crystal  space group  case  experiment  theory  remark  result
In₁₆O₂₄B  #1  spin-unpolarized  -  DFT (r2SCAN)  -  formation energy per atom -1.77 eV per atom
AgRu₂P₄O₁₄  #2  absolute temperature 600 K  -  DFT (r2SCAN)  -  κ_lat (a axis) 1.5 W/mK; κL along b 1.3 W/mK; lattice thermal conductivity along the c axis 1.1 W/mK
Ir₂VTi₅  #115  -  -  DFT (r2SCAN)  -  Fermi-level density of states g(EF) in the presence of SOC 0.82 per eV per atom; spin-orbit-corrected cohesive energy E_coh 5.69 eV per atom
SmGd3Al4O12  Pm  -  -  Boltzmann equation in r2SCAN  without scattering by spins  r2SCAN anisotropy ratio (max/min) of the lattice thermal conductivity κL at 300 K 1.19; minimum over directions of the r2SCAN lattice thermal conductivity (LTC) at 300 K 8.81 W/mK; direction-averaged lattice contribution to the thermal conductivity at 300 K from Boltzmann transport theory at the r2SCAN level 9.59 W/mK
KRbMg3GeP4  P2  -2.4% uniaxial strain along [001]  -  DFT (LDA)  -  total energy per atom referenced to zero strain 1.682 meV atom⁻¹; uniaxial normal stress (compression negative) -0.912 GPa
InRh₄Mg₂Ge  #123  -  -  DFT (r2SCAN)  -  formation energy per atom -0.65 eV per atom
MoAs₂  #12  under biaxial strain of -0.8% in the (001) plane  unstrained MoAs2 (C2): volume 16.77 Å³/atom (diffraction)  PET-MAD-S 1.6 (machine-learned potential)  -  volume per atom 17.0 Å^3/atom
La₂SiO₅(100) [P2₁/c]/SrGd₂O₄(001) [Pnma] heterointerface  -  -  -  r2SCAN+rVV10 with HSE06 band edges  4f levels left out  valence band offset of the film with respect to the substrate -0.96 eV; conduction band offset of the film with respect to the substrate 0.19 eV
RhZr₂Mg  #99  +1.5% strain along [110], no Poisson relaxation  -  hybrid DFT (HSE06)  -  lowest optical-branch frequency at the BZ center (negative for an imaginary mode) 122.8 cm-1
Pd₅V  #65  -  -  DFT (r2SCAN)  -  V–Pd nearest-neighbor distance 2.70 angstrom; minimum Pd–Pd interatomic distance 2.71 angstrom
Remeika phase Sn₁₃Ir₄La₃  -  -  -  DFT (r2SCAN)  -  n(Sn 5s) per atom summed over filled states 1.4; EF-referenced center of mass of the occupied Sn 5s partial DOS -7.40 eV; n(Sn 5p) per atom summed over filled states 2.5; EF-referenced center of mass of the occupied Sn 5p partial DOS -3.23 eV
FeY₂C₄  #72  -  -  DFT (r2SCAN)  -  √⟨u_a²⟩ of Y at 298 K 0.070 angstrom; r.m.s. amplitude of vibration of yttrium parallel to the b axis at 298 K 0.073 angstrom; rms vibrational amplitude of yttrium in the c direction at 298 K 0.063 angstrom; √⟨u_a²⟩ of Fe at 298 K 0.057 angstrom; r.m.s. amplitude of vibration of iron parallel to the b axis at 298 K 0.082 angstrom; rms vibrational amplitude of iron in the c direction at 298 K 0.060 angstrom